First-principles data

Task: estimate the HSE result for CdCu2SnTe4 [I-42m].
Answer: computed band gap 0.34 eV

Q: What does HSE give for CdAs2O6 [P-31m]?
A: The computed band gap is 4.20 eV.

Q: What does HSE give for BiF6NaRb2 [P21/c]?
A: The computed band gap is 6.45 eV.

Q: What does r²SCAN give for Br3Cs [R-3m]?
A: The computed band gap is 2.32 eV.

Q: What does r²SCAN give for Na4Al3Si3O12Cl [P63]?
A: The computed band gap is 5.31 eV.

Q: What does GGA-PBE give for F5GeK [P63/mmc]?
A: The computed band gap is 5.74 eV.

Q: What does r²SCAN give for AsLi3 [P63/mmc] (in the unit cell of Li3P)?
A: The computed band gap is 0.85 eV.

Q: What does G0W0 with spin-orbit coupling give for MgS2Zn [I-42d]?
A: The computed band gap is 4.53 eV.

Task: estimate the G0W0 with spin-orbit coupling result for Ba2PCl [R-3m].
Answer: computed band gap 2.27 eV

Task: estimate the r2SCAN+rVV10 result for BaPo4Rb2Sn [I-42m].
Answer: computed band gap 0.89 eV

Task: estimate the rev-vdW-DF2 result for YIF [P4/nmm].
Answer: computed band gap 0.00 eV

Task: estimate the DD-r2SCANH with spin-orbit coupling result for AlSe3Y [Pm].
Answer: computed band gap 2.94 eV

Q: What does HSE give for F6SiSr [R-3]?
A: The computed band gap is 9.91 eV.

Q: What does HSE give for Hg2Li2Te3 [Imm2]?
A: The computed band gap is 0.82 eV.

Task: estimate the r2SCAN+rVV10 result for MgO10P2Ti2 [P21/c].
Answer: computed band gap 3.69 eV
In experiments on it, the band gap is 3.37 eV (powder, diffuse reflectance).

Q: What does G0W0 with spin-orbit coupling give for CaBrCl [Pca21]?
A: The computed band gap is 7.64 eV.